Within HSE06 + spin-orbit coupling, electrons in the conduction band of cubic cesium lead fluoride (space group Pm-3m) is found to have a Seebeck coefficient at 900 K (doping 1e+18 per cm³) of -520 μV/K, a Seebeck coefficient at 900 K (doping 1e+19 per cm³) of -324 μV/K and a Seebeck coefficient at 900 K (doping 1e+20 per cm³) of -147 μV/K.
Within r²SCAN, Li4Y3ScS8 (space group R-3m) is found to have a distance to the next valence band of 0.02 eV.
Within vdW-DF-C09, hexagonal intermetallic RuCu3 (space group P-6m2) is found to have a volume of 12.1 Å³/atom.
Within r2SCAN + spin-orbit coupling, electrons in the conduction band of orthorhombic Cu2ZnSiSe2S2 (space group Fmm2) is found to have a highest power factor over relaxation time (300 K) of 4.8 ×10¹⁰ W/(m K² s), a highest power factor over relaxation time (600 K) of 19 ×10¹⁰ W/(m K² s) and a highest power factor over relaxation time (900 K) of 41 ×10¹⁰ W/(m K² s).
orthorhombic LiH2PO4 (lithium dihydrogen phosphate) (space group Pna21) was studied in r²SCAN, where its static dielectric constant equals 4.7.
Within r2SCAN+D3(BJ), trigonal lead zinc iodide Pb2ZnI6 (space group P-31m) (with the lattice vectors of Pb2CdI6) is found to have a calculated smallest direct gap of 2.789 eV.
Within r2SCAN+rVV10, C10H10BrNS (space group P-1) is found to have an energy above hull of 219 meV/atom, a cohesive energy of 4.80 eV/atom and a density of 1.73 g/cm³.
A Sb-on-Zn antisite (SbZn) in trigonal calcium zinc antimonide CaZn2Sb2 (space group P-3m1) was studied in HSE06 (remark: further charges may be stable), where its transition level above valence band (+1/-1) equals 0.39 eV and its transition level below conduction band (+1/-1) equals 0.11 eV.
monoclinic sodium antimonide NaSb (space group P21/c) was studied in PBE+D3, where its formation energy equals -0.34 eV/atom. As measured, it has a formation enthalpy of -66.11 kJ/mol (selected value of Hultgren et al.).
La5V2O12 (space group C2) was studied in r2SCAN+U, where its other spins edge below the valence band top equals 1.26 eV and its other spins edge above the conduction band bottom equals 0.07 eV.
C4H14MoN2S4 (space group P-1) was studied in r2SCAN+rVV10, where its electrons per atom (filled shells, N 2p) equals 3.9, its band centre from the valence band top (filled shells, N 2p) equals -8.15 eV, its electrons per atom (filled shells, H 1s) equals 0.6, its band centre from the valence band top (filled shells, H 1s) equals -6.43 eV, its electrons per atom (filled shells, Mo 4d) equals 4.9 and its band centre from the valence band top (filled shells, Mo 4d) equals -2.71 eV.
Within HSE06, GeNi3Si2 (space group P4mm) is found to have a calculated band gap of 0.00 eV.